DFT results

| Formula | Space group | System | Functional | Remark | Result | measured |
|---|---|---|---|---|---|---|
| ZrTiNbN3 | C2/c | neutral Zr-on-Nb antisite, 36-atom cell, from the pure elements | vdW-DF2 | doubtful: it includes the strain energy of another functional's geometry | formation energy -1.2 eV | - |
| chalcopyrite silver gallium ditelluride | - | Pm_{Ag} | HSE06 | further charges may be stable; 4f levels left out | transition level above valence band (+2/0) 0.79 eV; transition level below conduction band (+2/0) 0.49 eV | - |
| BaF6V2 | P-31m | - | r2SCAN+U | - | Neel temperature 30 K; mean field temperature 85 K; Curie Weiss temperature -86 K; magnon bandwidth 15 meV; fastest magnon speed 5.0 km/s | - |
| CoMgO12P3Ti | R3c | - | r2SCAN+U | - | largest atomic moment 3.05 μB; magnetisation 0.00 T; lead of parallel spins over the best other order -27 meV per magnetic atom | - |
| SrAgNiF6 | P21/c | - | r2SCAN+U | - | magnetic moment 0.1 μB/atom | - |
| InN2Sc | R-3m | pressure: 6 GPa | revTPSS | - | volume 12 Å³/atom | - |
| STe5Zn6 | Pm | Zn_{i}^{0}, periodic cell with 24 atoms | HSE06 | - | calculated widest gap near the Fermi level 0.575 eV | - |
| Cd2OSe | Cmc2_1 | for T = 300 K | r²SCAN | - | median free path (heat carriers) 10 nm; median speed (heat carriers) 1.5 km/s; median lifetime (heat carriers) 6.4 ps | - |
| Cu2O3Pb | Pmmn | - | MACE-MPA-0 (machine-learned potential) | doubtful: it relaxed to a cell whose proportions differ from the given one's by over 8% | elastic Debye temperature 228.6 K | - |
| ZrSe2 (zirconium(IV) selenide) | R-3m | pressure: 4 GPa | LDA | - | volume 23 Å³/atom | - |
| BaPtGe | P213 | -3% biaxial strain in the (001) plane | r²SCAN | - | volume 26 Å³/atom | unstrained BaPtGe (P213): volume 25.59 Å³/atom (diffraction) |
| Nb2C (niobium hemicarbide) | P-3m1 | - | r²SCAN | - | states at the Fermi level 0.27 per eV per atom | - |
| B2Eu | I4/mmm | - | PET-OMat-S (machine-learned potential) | not the ground state | lowest optical phonon at the zone centre (negative if imaginary) 143.7 cm⁻¹ | - |
| TlTcBr6 | C2/m | - | r2SCAN+rVV10 | - | largest spin moment within a sphere 1.83 μB | - |
| MgS (magnesium monosulfide) | P6_3/mmc | - | a hybrid's calculation of manganese's light (HSE06 ΔSCF on r2SCAN+U's structure, scaled to measurement) | - | energy of Mn²⁺'s emission 1.82 eV | - |
| SeTe(010) surface | P2_12_12_1 | 9.9 Å slab | r²SCAN | doubtful | work function 5.0 eV | - |
| SeTe2 | C2 | temperature: 300 | Boltzmann equation in r2SCAN+rVV10 | - | mean lattice thermal conductivity at 300 K by the Boltzmann equation in r2SCAN 1.81 W/(m K); lattice thermal conductivity in its worst direction at 300 K by the Boltzmann equation in r2SCAN 1.02 W/(m K); ratio of the best direction's lattice thermal conductivity to the worst's at 300 K by the Boltzmann equation in r2SCAN 2.82; mean width of the phonons, as a share of their frequency, at 300 K by the Boltzmann equation in r2SCAN 2.19 %; share of the lattice thermal conductivity that is tunnelling between modes at 300 K by the Boltzmann equation in r2SCAN 2.06 % | - |
| LiPdGaO4 | Imma | - | r²SCAN | - | hole mass (along a) 0.72 m_e; hole mass (along c) 2.2 m_e; hole mass (along b) 7.5 m_e | - |
| CaAg4ZnIn2 | R-3m | - | r²SCAN | - | shear modulus 11.8 GPa; Young's modulus 33.1 GPa; Poisson ratio 0.40; density 7.78 g/cm³; hydrostatic bulk modulus 48.3 GPa; universal anisotropy index 10 | - |
| AlC2Zr3 MAX phase | P6_3/mmc | - | r2SCAN+SOC | The undoped crystal's own electrons and holes change the coefficient by 10 μV/K or more up to 10²¹ per cm³ at 300 K, up to 10²¹ at 600 K and up to 10²¹ at 900 K, and the second set's often at heavier doping and lower temperature too. Those values hang on the overlap, and on giving electrons and holes the same relaxation time. r2SCAN can close a real gap. HSE06 gives these bands no gap | undoped Seebeck coefficient (300 K) 7 μV/K; undoped Seebeck coefficient (600 K) 13 μV/K; undoped Seebeck coefficient (900 K) 14 μV/K | - |
| Ba3CuO9Ru2 | C2/m | - | r²SCAN | - | elastic constant (C44) 56.8 GPa; elastic constant (C55) 68.0 GPa; elastic constant (C66) 75.7 GPa; elastic constant (C15) 30.2 GPa; elastic constant (C25) -3.4 GPa; elastic constant (C35) 23.0 GPa | - |
| palladium(001) on an aluminum nitride (10−10) substrate | - | - | r2SCAN+rVV10 with HSE06 band edges | - | electron barrier 3.58 eV | - |
| AuRh5Zn6 | Immm | - | r²SCAN | - | interband ε2 (0.5 eV) 48; interband ε2 (0.75 eV) 22; interband ε2 (1 eV) 18; interband ε2 (1.25 eV) 17; interband ε2 (1.5 eV) 17; interband ε2 (2 eV) 18 | - |
| Cl2FRb | Cm | - | HISS | doubtful | hole mass (harmonic mean over directions) 4.608 m_e | - |
| LiDyO2 | Pnma | - | r2SCAN shifted to the HSE06 gap | 4f levels left out | onset of direct absorption at 1 per μm 6.36 eV; calculated onset above band gap 0.08 eV; onset of direct absorption at 10 per μm 6.78 eV; direct absorption at 589 nm 0.00 per μm; efficiency of an ideal solar cell 0.5 μm thick by direct absorption 0.0 % | - |
| Cs2RbRuCl6 | Fm-3m | - | r2SCAN+rVV10 | - | energy above hull 27 meV/atom; cohesive energy 3.46 eV/atom; density 3.54 g/cm³ | - |
| Ca2PbCl6 | C2/m | on the lattice of Ca2PbBr6 | rVV10 | - | lowest optical phonon at the zone centre (negative if imaginary) 15.34 cm⁻¹ | - |
| LiPaPdTe3 | P2_1/m | - | HSE06 | - | calculated least direct gap 0.95 eV; calculated band gap with spin-orbit coupling 0.53 eV; calculated least direct gap with spin-orbit coupling 0.89 eV | - |
| Ge4Sr3Zn4(114) surface | Immm | top layer Ge, then Ge and SrZn | r²SCAN | - | outer atoms move out from slab middle (Ge) -0.07 Å | - |
| Al7InN8 | Pm | V_{N}^{0} (site 5 of 8), periodic cell with 32 atoms | HSE06 | - | calculated widest gap near the Fermi level 2.610 eV; calculated gap between filled and empty levels 0.000 eV | - |
| a-Ti18Si15.3O66.7 | - | - | r2SCAN with HSE06's shift | a learned potential made the glass | calculated Tauc gap 4.420 eV; refractive index at 633 nm 1.875 | - |
| AgInLa2S5 | Cmc2_1 | - | r²SCAN | - | highest polar longitudinal frequency 342 cm-1 | - |